DFT results

Calculations on ordered GaTe0.375Se0.625 (space group P3m1) ((0001) biaxial strain, ε = +1.5%) with r2SCAN+D3(BJ) yield a lattice constant a of 3.937 Å, a lattice constant c of 32.50 Å, a density of 5.084 g/cm³, a mean distance to the nearest neighbour of 2.493 Å, a shortest distance from Te to its first shell of neighbours of 2.626 Å and a longest distance from Te to its first shell of neighbours of 2.628 Å.
Calculations on K2SiO3 (space group P21/c) with r2SCAN yield a lattice constant a of 6.260 Å, a lattice constant b of 12.767 Å, a lattice constant c of 15.739 Å and a cell angle β of 107.36 degrees.
Calculations on indium(I) iodide (InI) (space group Cmcm) with r2SCAN0 yield a lattice constant a of 4.876 Å, a lattice constant b of 12.917 Å and a lattice constant c of 4.850 Å. As measured, InI (Cmcm) has a = 4.763, b = 12.781, c = 4.909 Å (diffraction, on the paper's own axes).
Calculations on ZrGeTe4 (space group Cmc2_1) with HSE06 yield a lattice constant a of 3.998 Å, a lattice constant b of 16.848 Å and a lattice constant c of 11.014 Å. Measurements on it find a = 3.979, b = 15.93, c = 10.996 Å (150 K, diffraction, on the paper's own axes).
With r2SCAN+rVV10, we obtain for Tl4CdI6 (space group P4/mnc) a lattice constant a of 9.102 Å and a lattice constant c of 9.706 Å. In experiments on it, a = 9.231, c = 9.595 Å (293 K, diffraction).
With r2SCAN, we obtain for Ti2VSi2 (space group P4/mbm) (+0.5% uniaxial strain along [110]) a lattice constant a of 6.461 Å, a lattice constant c of 3.466 Å, a density of 4.657 g/cm³, a mean distance to the nearest neighbour of 2.455 Å, a shortest distance from Ti to its first shell of neighbours of 2.504 Å and a longest distance from Ti to its first shell of neighbours of 2.624 Å.
With r2SCAN, we obtain for Ba2CoAuN (space group P4/mmm) a lattice constant a of 5.747 Å, a lattice constant c of 3.537 Å, a density of 7.741 g/cm³, a mean distance to the nearest neighbour of 2.532 Å, a shortest distance from N to its first shell of neighbours of 1.769 Å and a longest distance from N to its first shell of neighbours of 1.769 Å.
Calculations on substitutional Si on the Ga site (Si_Ga) (site 2 of 2) in In3Ga2AsSb4 (space group C2) (on 1 of 6 sublattice sites) with r2SCAN yield a lattice constant a of 6.312 Å, a lattice constant b of 31.53 Å, a lattice constant c of 4.447 Å, a mean distance from the doped site to its 4 nearest neighbours of 2.650 Å and a change in volume per atom of 0.407 %.
Calculations on MgScRhZn (space group F-43m) with r2SCAN yield a lattice constant a of 6.421 Å.
With r2SCAN, we obtain for CsCl-type cobalt monosilicide (space group Pm-3m) a lattice constant a of 2.763 Å, a density of 6.853 g/cm³ and a mean distance to the nearest neighbour of 2.393 Å. In experiments on CoSi (P213), the density is 6.582 g/cm³ (X-ray).
With r2SCAN, we obtain for FeIr6Cu (space group P4/mmm) a lattice constant a of 3.811 Å, a lattice constant c of 7.588 Å, a density of 19.17 g/cm³, a mean distance to the nearest neighbour of 2.683 Å, a shortest distance from Ir to its first shell of neighbours of 2.678 Å and a longest distance from Ir to its first shell of neighbours of 2.699 Å.
Calculations on delafossite AgInO2 (space group R-3m) with r2SCAN yield a lattice constant a of 3.290 Å, a lattice constant c of 18.96 Å, a density of 7.139 g/cm³, a mean distance to the nearest neighbour of 2.107 Å and a mean distance from In to its 6 nearest neighbours of 2.184 Å. In the lab, AgInO2 (R-3m) shows a = 3.276, c = 18.875 Å (3-layer polytype, powder X-ray diffraction).
Calculations on delta1-molybdenum mononitride with r2SCAN yield a lattice constant a of 2.865 Å, a lattice constant c of 2.845 Å, a density of 9.026 g/cm³ and a mean distance to the nearest neighbour of 2.182 Å. Measurements on MoN (P-6m2) find a = 2.87, c = 2.81 Å (Bh). Measurements on MoN (hexagonal) find a density of 9.2 g/cm³ (298 K).
Calculations on rhenium tetraboride (ReB4) (space group P6_3/mmc) with r2SCAN yield a lattice constant a of 2.929 Å and a lattice constant c of 10.779 Å. Measurements on it find a = 2.93, c = 10.815 Å (hexagonal, puckered boron layers linked by B2 dumbbells, 300 K, synchrotron powder XRD).
Calculations on Ag5PO4Se (space group P4/nmm) with r2SCAN yield a lattice constant a of 6.869 Å, a lattice constant c of 7.283 Å, a density of 6.893 g/cm³ and a mean distance to the nearest neighbour of 2.020 Å.
With HSE06, we obtain for wurtzite zinc telluride (space group P6_3mc) a lattice constant a of 4.336 Å, a lattice constant c of 7.131 Å, a density of 5.519 g/cm³, a mean distance to the nearest neighbour of 2.660 Å, a shortest distance from Zn to its first shell of neighbours of 2.660 Å and a longest distance from Zn to its first shell of neighbours of 2.666 Å. Measurements on ZnTe (P63mc) find a = 4.31, c = 7.09 Å (wurtzite, 298 K). Measurements on ZnTe (cubic, F-43m) find a density of 5.636 g/cm³ (single crystal, 298 K).
With r2SCAN, we obtain for 2H-cesium nickel fluoride (ISPIN = 1) a lattice constant a of 6.229 Å, a lattice constant c of 5.116 Å, a density of 4.801 g/cm³ and a mean distance to the nearest neighbour of 2.232 Å. In the lab, CsNiF3 (2L perovskite, BaNiO3 type, P63/mmc) shows a = 6.236, c = 5.225 Å.
Calculations on MgZn2Se2Te (space group Imm2) with r2SCAN yield a lattice constant a of 4.163 Å, a lattice constant b of 12.64 Å, a lattice constant c of 5.903 Å, a density of 4.710 g/cm³ and a mean distance to the nearest neighbour of 2.507 Å.
With HSE06, we obtain for substitutional Te on the Ge site (Te_Ge) in beta-germanium nitride (space group P6_3/m) (on 1 of 12 sublattice sites) a lattice constant a of 8.092 Å, a lattice constant c of 3.115 Å, a mean distance from the doped site to its 4 nearest neighbours of 2.082 Å and a change in volume per atom of 1.351 %.
Calculations on Y2FeC (space group Immm) with PBEsol yield a lattice constant a of 3.499 Å, a lattice constant b of 3.632 Å, a lattice constant c of 12.64 Å, a density of 5.081 g/cm³, a mean distance to the nearest neighbour of 2.110 Å and a shortest distance from Fe to its first shell of neighbours of 1.816 Å.
Calculations on MgMoN2 (space group P6_3/mmc) (uniaxially strained by +0.8% along [11-20]) with r2SCAN yield a lattice constant a of 2.912 Å, a lattice constant c of 10.51 Å, a density of 6.348 g/cm³, a mean distance to the nearest neighbour of 2.123 Å, a shortest distance from N to its first shell of neighbours of 2.116 Å and a longest distance from N to its first shell of neighbours of 2.154 Å. Measurements on unstrained MgMoN2 (P63/mmc) find a = 2.924 Å (powder XRD).
Calculations on substitutional Sn on the I site (Sn_I) (site 1 of 2) in RbAuI4O12 (space group C2) (on 1 of 8 sublattice sites) with PBEsol yield a lattice constant a of 13.12 Å, a lattice constant b of 5.858 Å, a lattice constant c of 7.764 Å, a mean distance from the doped site to its 3 nearest neighbours of 2.025 Å and a change in volume per atom of -2.178 %.
With r2SCAN, we obtain for Ag2InGaSe2Te2 (space group C2) a lattice constant a of 8.865 Å, a lattice constant b of 11.92 Å and a lattice constant c of 6.198 Å.
With r2SCAN, we obtain for Y2ScCu3 (space group P4/mmm) a lattice constant a of 3.388 Å, a lattice constant c of 10.16 Å, a density of 5.887 g/cm³ and a mean distance to the nearest neighbour of 2.888 Å.